First-principles data

r²SCAN+U run on CrZnMg14O16 (Pmmm) finished: rigidity modulus = 120 GPa, elastic modulus = 291 GPa, negative ratio of transverse to axial strain = 0.21, ρ = 3.93 g cm⁻³, bulk modulus = 167 GPa, elastic anisotropy (universal index) = 0.25
r²SCAN+rVV10 run on SnS (P213) finished: rigidity modulus = 5 GPa, elastic modulus = 15 GPa; vs measured: SnS (Pnma): shear modulus = 23.11 GPa (polycrystal, 97% dense, ultrasonic speeds), Young's modulus = 39.6 GPa (ultrasonic pulse echo)
r²SCAN+rVV10 run on C12H12Br2N2Zn (P-1) finished: rigidity modulus = 4.7 GPa, elastic modulus = 12.9 GPa, negative ratio of transverse to axial strain = 0.36, ρ = 2.05 g cm⁻³, bulk modulus = 13.7 GPa, elastic anisotropy (universal index) = 2.3
r2SCAN meta-GGA run on In8Co (P-62m) finished: rigidity modulus = 17.2 GPa, elastic modulus = 46.1 GPa, negative ratio of transverse to axial strain = 0.34, ρ = 7.69 g cm⁻³, bulk modulus = 48.0 GPa, elastic anisotropy (universal index) = 0.08
r2SCAN meta-GGA run on hexagonal Mn3Ge (P6_3/mmc) finished: rigidity modulus = 61 GPa
r2SCAN meta-GGA run on Ta2CrSe4 (C2/m) finished: rigidity modulus = 46.7 GPa, elastic modulus = 118 GPa, negative ratio of transverse to axial strain = 0.26, ρ = 8.74 g cm⁻³, bulk modulus = 82.1 GPa, elastic anisotropy (universal index) = 0.54
r2SCAN meta-GGA run on RhMgYSi2 (C2/m) finished: rigidity modulus = 52.6 GPa, elastic modulus = 135 GPa, negative ratio of transverse to axial strain = 0.28, ρ = 4.91 g cm⁻³, bulk modulus = 100 GPa, elastic anisotropy (universal index) = 0.44
r2SCAN meta-GGA run on Ga2Ru4FeSc (P4/mmm) finished: rigidity modulus = 100 GPa, elastic modulus = 259 GPa, negative ratio of transverse to axial strain = 0.29, ρ = 9.59 g cm⁻³, bulk modulus = 208 GPa, elastic anisotropy (universal index) = 0.36
r2SCAN meta-GGA run on Ga8Fe4Y (I4/mmm) finished: rigidity modulus = 58.1 GPa, elastic modulus = 148 GPa, negative ratio of transverse to axial strain = 0.27, ρ = 7.51 g cm⁻³, bulk modulus = 107 GPa, elastic anisotropy (universal index) = 0.12
r2SCAN meta-GGA run on CaZr2Zn3 (P4/mmm) finished: rigidity modulus = 41.7 GPa, elastic modulus = 106 GPa, negative ratio of transverse to axial strain = 0.27, ρ = 5.80 g cm⁻³, bulk modulus = 78.3 GPa, elastic anisotropy (universal index) = 0.83
r2SCAN meta-GGA run on Sc2TiCu (P4/mmm) finished: rigidity modulus = 30.9 GPa, elastic modulus = 81.6 GPa, negative ratio of transverse to axial strain = 0.32, ρ = 4.36 g cm⁻³, bulk modulus = 76.0 GPa, elastic anisotropy (universal index) = 1.8
r2SCAN meta-GGA run on Fe4YbSb12 skutterudite finished: rigidity modulus = 54.5 GPa, elastic modulus = 131 GPa, negative ratio of transverse to axial strain = 0.20, ρ = 7.96 g cm⁻³, bulk modulus = 74.2 GPa, elastic anisotropy (universal index) = 0.35
r²SCAN+rVV10 run on BiCuS2 (Pnma) finished: rigidity modulus = 26.6 GPa, elastic modulus = 69.6 GPa, negative ratio of transverse to axial strain = 0.31, ρ = 6.48 g cm⁻³, bulk modulus = 60.8 GPa, elastic anisotropy (universal index) = 0.20; vs measured: density = 6.38 g/cm³ (emplectite, 298 K)
r2SCAN meta-GGA run on SrScPt (P4/nmm) finished: rigidity modulus = 13.1 GPa, elastic modulus = 35.6 GPa, negative ratio of transverse to axial strain = 0.36, ρ = 6.69 g cm⁻³, bulk modulus = 38.4 GPa, elastic anisotropy (universal index) = 0.79
r2SCAN meta-GGA run on FeCr4Ta5 (P4/mmm) finished: rigidity modulus = 90.5 GPa, elastic modulus = 237 GPa, negative ratio of transverse to axial strain = 0.31, ρ = 13.2 g cm⁻³, bulk modulus = 210 GPa, elastic anisotropy (universal index) = 0.28
r2SCAN meta-GGA run on ZnScSe (P4/nmm) finished: rigidity modulus = 36 GPa, elastic modulus = 92 GPa
r2SCAN meta-GGA run on GaZn2Ag8 (C2/m) finished: rigidity modulus = 26 GPa, elastic modulus = 71 GPa
DFT (PBEsol) run on BeHf3B5 (P-62m) finished: rigidity modulus = 234 GPa, elastic modulus = 527 GPa
r²SCAN+U run on NiCo2F6 (P42/mnm) finished: rigidity modulus = 36.8 GPa, elastic modulus = 100 GPa, negative ratio of transverse to axial strain = 0.36, ρ = 4.66 g cm⁻³, bulk modulus = 118 GPa, elastic anisotropy (universal index) = 3.8
r2SCAN meta-GGA run on Rh7Tb4Sb6 (Im-3m) finished: rigidity modulus = 60.2 GPa, elastic modulus = 157 GPa, negative ratio of transverse to axial strain = 0.30, ρ = 10.3 g cm⁻³, bulk modulus = 132 GPa, elastic anisotropy (universal index) = 0.10
r2SCAN meta-GGA run on AuNb2Ta (Cmmm) finished: rigidity modulus = 58.2 GPa, elastic modulus = 158 GPa, negative ratio of transverse to axial strain = 0.36, ρ = 13.2 g cm⁻³, bulk modulus = 186 GPa, elastic anisotropy (universal index) = 0.61
r2SCAN meta-GGA run on V2Ba2O5 (P4/mmm) finished: rigidity modulus = 64 GPa, elastic modulus = 165 GPa
r2SCAN meta-GGA run on AlCrS3 (Pnma) finished: rigidity modulus = 25.6 GPa, elastic modulus = 64.4 GPa, negative ratio of transverse to axial strain = 0.26, ρ = 2.82 g cm⁻³, bulk modulus = 43.5 GPa, elastic anisotropy (universal index) = 1.2
r²SCAN+U run on VMg4O5 (I4/m) finished: rigidity modulus = 129 GPa, elastic modulus = 309 GPa